First-principles data

triclinic KMoO2(AsO4) (P-1, No. 2) was studied in r2SCAN+rVV10, where its K0 equals 43 GPa.

rhombohedral CaGe2As2 (R-3m, No. 166) was studied in r2SCAN, where its heat of formation equals -0.47 eV per atom.

Li4ZnWN4 (Pmmn) (temperature: 300) was studied in r2SCAN, where its largest eigenvalue of κ_lat (r2SCAN, phonon BTE, T = 300 K) equals 11.59 W/m·K, its Tr(κL)/3 of the isotopically pure material at 300 K (BTE, r2SCAN functional) equals 10.10 W/m·K, its four-phonon contribution to the total scattering rate of heat-carrying phonons at 300 K (BTE, r2SCAN) equals 4 %, its mean free path above which phonons carry half of the heat at 300 K (Boltzmann transport, r²SCAN) equals 64.8 nm, its κL along a at 300 K (BTE, r2SCAN) equals 11.59 W/m·K and its lattice thermal conductivity along the b axis at 300 K (BTE, r2SCAN) equals 10.80 W/m·K.

tetragonal TiAgGa2 (I-4m2, No. 119) was studied in PET-OMat-S (machine-learned potential), where its min. optical phonon freq. at Γ (imag. as negative) equals 92.99 cm^-1.

Within PBE+D3, sphalerite ZnSe is found to have a volume of 22.7 A^3/atom. In experiments on it, the volume is 22.55 Å³/atom (diffraction).

tetragonal Na4SnO4 (I-4, No. 82) was studied in the learned potential PET-MAD, where its energy above the crystal of the lowest-lying other structure found after optimizing both solely with an ML potential equals -72 meV atom⁻¹.

BeICl (C2/c) was studied in r2SCAN+rVV10, where its theoretical band-gap energy equals 4.62 eV.

Within r2SCAN+rVV10, tetragonal TiNF (P4/nmm, No. 129) is found to have a K0 of 77 GPa.

Within PBEsol, zinc-blende BAs (at 10 gigapascals) is found to have a volume of 12.7 A^3/atom. As measured, BAs (F-43m) at ambient pressure has a volume of 13.63 Å³/atom (diffraction).

Within r2SCAN+rVV10, hexagonal LiSrPO4 (P63, No. 173) is found to have a ρ of 3.52 g/cm³, an energy relative to the most stable decomposition products of 54 meV atom⁻¹ and an energy of cohesion of 5.59 eV per atom.

Within PBE, cubic Mg2Si (Fm-3m, No. 225) (+1.6% uniaxial strain parallel to [111]) is found to have a volume of 22.0 A^3/atom. When unstrained Mg2Si (Fm-3m) is measured, the volume is 21.22 Å³/atom (diffraction).

Within PBE, monoclinic ordered Ba0.5Sr0.5BiSb (Cm, No. 8) is found to have a heat of formation of -0.56 eV per atom.

BaMnS3 (P63/mmc) was studied in r2SCAN, where its ρ equals 4.29 g/cm³, its energy relative to the most stable decomposition products equals 5 meV atom⁻¹ and its energy of cohesion equals 4.31 eV per atom.

The (10-10) surface of α-AgGaO2 (R-3m) (4.3 Å film) was studied in PBEsol, where its surface energy σ equals 1.88 J/m².

monoclinic CrV2O5 (Cc, No. 9) was studied in r2SCAN, where its ρ equals 4.83 g/cm³, its energy relative to the most stable decomposition products equals 32 meV atom⁻¹, its energy of cohesion equals 5.95 eV per atom and its DOS at the Fermi level equals 0.15 per eV per atom.

orthorhombic MnB4 (Pnnm, No. 58) was studied in r2SCAN, where its max. atomic moment equals 0.73 μB, its net magnetization equals 0.00 T and its magnitude of the spin polarization at the Fermi level equals 0.0 %.

Within r2SCAN+rVV10, from the Fermi surface, rhombohedral KCu4P2 (R-3m, No. 166) is found to have an average unscreened plasma frequency of 4.10 eV.

Within LDA against the same mixture, trigonal Zr3Sn2C2 (P-3m1, No. 164) (compare: mixture) is found to have a LDA energy relative to the mixture of competing phases of 24 meV atom⁻¹.

A 2D form of monoclinic ordered In0.5Ga0.5Se (Cm, No. 8) (1-layer slab) was studied in PET-OMat-S+D3(BJ) (machine-learned potential), where its cleaving energy equals 0.30 J/m².

Within HSE06, tetragonal CuBe2BS4 (I-42m, No. 121) is found to have a theoretical band-gap energy of 3.43 eV.

hexagonal Ti3Se4 (P63/m, No. 176) was studied in r2SCAN, where its heat of formation equals -1.37 eV per atom.

tetragonal PdPt2Si6 (I4/mmm, No. 139) (element: Pt) was studied in r2SCAN, where its avg. screening shift (Pt 4f7/2) equals 0.77 eV.

beta-PtO2 (Pnnm, No. 58) (temperature: 300) was studied in Boltzmann equation in PET-MAD (on a structure that the potential relaxed and DFT didn't), where its average κL at 300 K (MLIP, BTE) equals 54.10 W/m·K, its lattice thermal conductivity along the most conductive direction at 300 K from the Boltzmann transport equation with a machine-learned potential equals 76.50 W/m·K, its smallest principal value of the MLIP-based BTE lattice thermal conductivity tensor at 300 K equals 42.5 W/m·K, its lattice thermal conductivity anisotropy ratio κ_max/κ_min at 300 K (BTE, machine-learned potential) equals 1.80, its average isotopically pure lattice thermal conductivity at 300 K (BTE, machine-learning potential) equals 54.90 W/m·K and its average phonon linewidth-to-frequency ratio at 300 K from the Boltzmann transport equation with a machine-learned interatomic potential equals 0.5 %.

Within r2SCAN, from the optical spectrum, AgSn6As2P (R-3m) is found to have a free-carrier plasma frequency ωp of 6.18 eV.